First-principles data

formula	symmetry	system	method	remark	result	measured
a-Co-P-B (19 at.% P and 9 at.% B, balance Co)	-	-	r2SCAN meta-GGA	a learned potential made the glass; this method failed its lab check	phonon contribution to the thermal conductivity at room temperature 0.82 W/m-K	-
PdCoO2(0001) [R-3m] on MoSe2(0001) [P63/mmc]	-	-	r2SCAN+rVV10 with HSE06 band edges	this method failed a lab check: a barrier's change between two metals on one substrate	n-type SBH 0.51 eV; p-type SBH 0.89 eV	-
tetragonal PdSi2	I4/mcm	-	DFT (PBEsol)	without LO-TO splitting	highest phonon wavenumber at q = 0 (without LO–TO splitting) 388 1/cm	-
AgCd2GaSe2S2	Cm	-	r2SCAN meta-GGA	-	electronic band gap at room temperature from the r2SCAN+rVV10 functional 0.29 eV	-
NiVTe2	P-3m1	(01-12) surface	r2SCAN+rVV10	-	surface energy per unit area 0.7 J m-2	-
cubic Cr3IrN	Pm-3m	-	r2SCAN meta-GGA	-	vib. free energy (50 K) 51 meV/atom; vib. free energy (100 K) 48 meV/atom; vib. free energy (200 K) 35 meV/atom; vib. free energy (298 K) 12 meV/atom; vib. free energy (600 K) -96 meV/atom; vib. free energy (1000 K) -297 meV/atom	-
MgBr2(0001) [P-3m1]/CaO(100) [Fm-3m] heterojunction	-	-	r2SCAN+rVV10 with HSE06 band edges	-	valence band offset ΔEv (positive if lower in CaO) -2.97 eV; conduction band offset ΔEc (positive if lower in CaO) -2.82 eV	-
tetragonal MoPt9Al2	P4/mmm	-	r2SCAN meta-GGA	-	bulk modulus 254 GPa	-
triclinic C2H2BClF3N	P-1	-	r2SCAN+rVV10	-	cell volume per atom 12 Å^3/atom	volume = 12.98 Å³/atom (173 K, diffraction)
tetragonal CsK2Ag2Cl7	I4/mmm	-	r2SCAN+rVV10	-	free-carrier plasma energy without interband screening 2.47 eV; unscreened plasma energy (minimum over polarisation directions) 0.26 eV; energy of the lowest-lying plasmon 1.89 eV; width of the transparent window on the high-energy side of the plasmon 3.86 eV; αs (opaque sample) 59 %; visible light transmission (VLT) through a 10 nm film 93 %	-
tetragonal BaIrIn3	I4mm	-	r2SCAN meta-GGA	-	cell volume per atom 27 Å^3/atom	-
trigonal BaScPt2Ga2	P-3m1	-	r2SCAN meta-GGA	-	L* value 77; a* value 10; b* value 5; CIELAB chroma C* 11	-
Ca3C3S	Cm	-	r2SCAN meta-GGA	-	number of 2p electrons per carbon atom in filled states 3.6; number of 3p electrons per sulfur atom in filled states 5.4; mean energy of the filled sulfur 3p states measured from the valence band edge -2.71 eV	-
monoclinic C11H8Br2	P21	-	HSE06 hybrid DFT	-	calculated energy gap 3.0 eV	-
amorphous Si3N4	-	Lu on Si's site	HSE06 hybrid DFT	this method missed its lab check in oxides; a learned potential made the glass; only 3 of 6 sites gave a value	1σ site-to-site variation in the vertical trap level above EV, charge state change 0 to -1 0.42 eV	-
tetragonal LaFe4B4	P42/n	-	r2SCAN meta-GGA	-	maximum integrated spin magnetization within an atomic sphere 1.87 Bohr magnetons; stabilization energy of the best altermagnetic state over the best competing magnetic state -88 meV per magnetic atom	-